- rock-salt BaO: PBE Hill-averaged Poisson ratio 0.290, polycrystalline longitudinal elastic wave velocity vl 4.455 km/s, isotropic aggregate VS 2.422 km/s, Debye temperature from elastic constants 288.8 K [observed: Poisson's ratio = 0.297 (isotropic average of measured elastic constants), longitudinal speed of sound = 4.489 km/s (rock salt, 280 K, adiabatic, Hill average of single-crystal constants, ultrasonic pulse), transverse speed of sound = 2.473 km/s (rock salt, 280 K, adiabatic, Hill average of single-crystal constants, ultrasonic pulse), Debye temperature = 296.4 K (rock salt, 280 K, from elastic constants, Hill average of single-crystal constants)]
- RbBr3 (P21): r2SCAN+rVV10 net magnetic moment μ 0.00 Bohr magnetons per atom